Calculated properties

BiLaO2Cl2 (Pmma, #51)
functional: an estimate of Ce³⁺'s light (PBEsol ΔSCF and a learned potential's force constants)
predicted Stokes shift ΔS of the Ce³⁺ activator: 0.61 eV
estimated FWHM of each of the two Ce³⁺ emission bands at room temperature: 308 meV